## AgGaHg2Se4 (I-42m), bismuth at the mercury position (BiHg), substitution level 1/8
DFT-HSE06 results
calculated widest gap near the Fermi level: 0.854 eV
calculated gap between filled and empty levels: 0.000 eV

## CoAs (Pnma)
DFT-r2SCAN results
density: 8.42 g/cm³
energy above competing phases: 17 meV/atom
cohesive energy: 3.99 eV/atom
states at Fermi level: 0.35 per eV per atom
observed: density 8.22 g/cm³ (orthorhombic, 298 K)

## monoclinic diarsenic triselenide (P21/c), silicon at the arsenic position (SiAs) (site 2 of 2), substitution level 1/16
HSE06+D3(BJ) results
remark: doubtful: it includes the strain energy of another functional's geometry
substitution energy: 0.57 eV

## fluorite-type AuGa2
DFT-r2SCAN results
volume: 18.9 Å³/atom
observed: volume 18.57 Å³/atom (diffraction)